First-principles data

When Zr3Ir (I-42m) is measured, the volume is 20.59 Å³/atom (diffraction). DFT (r2SCAN) gives intermetallic Zr3Ir (Cmcm, orthorhombic) a volume of 21.2 Å³/atom.

r²SCAN+rVV10 with HSE06 band edges predicts that Pm-3m NiAl(110) on R-3m MgAl2Se4(0001) (remark: this method failed a lab check: a barrier's change between two metals on one substrate) has an electron barrier of 1.08 eV and a hole barrier of 0.88 eV.

DFT (r2SCAN) predicts that ZnCdGa4O8 (F-43m) has an energy of mixing from ZnGa2O4 and CdGa2O4 in the Fd-3m structure of 15.79 meV/atom.

Experimentally, Mg2SiO4 (olivine) has a refractive index of 1.651 (at 589 nm, mean index). DFT (r2SCAN) gives Mg2SiO4 (Imma) a lowest optical phonon at the zone centre (negative if imaginary) of 234.0 cm⁻¹, a mean electronic relative permittivity of 2.926 and a long-wavelength refractive index (mean over directions) of 1.711.

DFT (r2SCAN) gives BaRhN (P42/mmc) a unscreened plasma energy of free electrons of 4.83 eV, a least unscreened plasma energy over polarisations of 0.77 eV, a lowest plasmon of 21.14 eV, a sunlight absorbed by an opaque piece of 48 %, a daylight through a 10 nm film of 62 % and a width of hyperbolic range of 0.72 eV.

r²SCAN+rVV10 predicts that non-crystalline Ge36P11Se53 (remark: a learned potential made the glass) has a density of 4.27 g/cm³.

hybrid DFT (HSE06) gives interstitial H in ZnZrNb2O8 (P2) a transition level above valence band (+1/0) of 4.26 eV, a transition level below conduction band (+1/0) of 0.60 eV, a transition level above valence band (0/-1) of 4.52 eV and a transition level below conduction band (0/-1) of 0.33 eV.

DFT (r2SCAN) gives the (11-21) surface of CaCdSn (P-62m) (ending in half a plane of CdSn over Ca) a work function of 3.57 eV.

r²SCAN+D3(BJ) predicts that a 2D sheet of VSnSe4 (vanadium tin selenide) (C2/m, monoclinic) (1 layer thick) has a cleavage energy of 0.37 J/m2.

As measured, LaTaON2 (perovskite) has an optical gap of 2.0 eV (powder, from absorption onset wavelength, diffuse reflectance). hybrid DFT (HSE06) predicts that LaTaON2 (P1) has a calculated band gap of 2.27 eV.

DFT-PBEsol predicts that Au2Zn2F7 (gold zinc fluoride) (C2/m, monoclinic) (remark: without LO-TO splitting) has a top optical phonon of 560 cm-1.

DFT (r2SCAN) gives Ba2CaSbO6 (R-3) a site moments (O) of 0.16 μB.

DFT (r2SCAN) predicts that BaTaAsO6 (P312) has a largest shear thickness coupling k2 of 0.8 %, a largest clamped film e31f of 0.33 C/m² and a largest harvesting figure of 0.84 GPa.

r²SCAN+U+rVV10 gives C12H24Ba2Cl2N4NiO18 (P-1, triclinic) an energy of formation of -0.99 eV/atom.

DFT (r2SCAN) predicts that intermetallic Ca2Ir3PdGa4 (P-4m2, tetragonal) has a mean Bader basin volume (Ca) of 13.4 Å³, a mean Bader basin volume (Ir) of 26.1 Å³, a mean Bader basin volume (Pd) of 20.0 Å³ and a mean Bader basin volume (Ga) of 14.3 Å³.

DFT (r2SCAN) predicts that Bi2GeTi6 (P-62m, hexagonal) has an electrons per atom (filled shells, Bi 6s) of 1.6, a band centre from the Fermi level (filled shells, Bi 6s) of -12.18 eV, an electrons per atom (filled shells, Bi 6p) of 3.8 and a band centre from the Fermi level (filled shells, Bi 6p) of -3.89 eV.